compound  symmetry  functional  cell volume per atom [A^3/atom]  expt.
CuSe2Tl  I-42d  PBE0  26  volume = 24.81 Å³/atom (diffraction)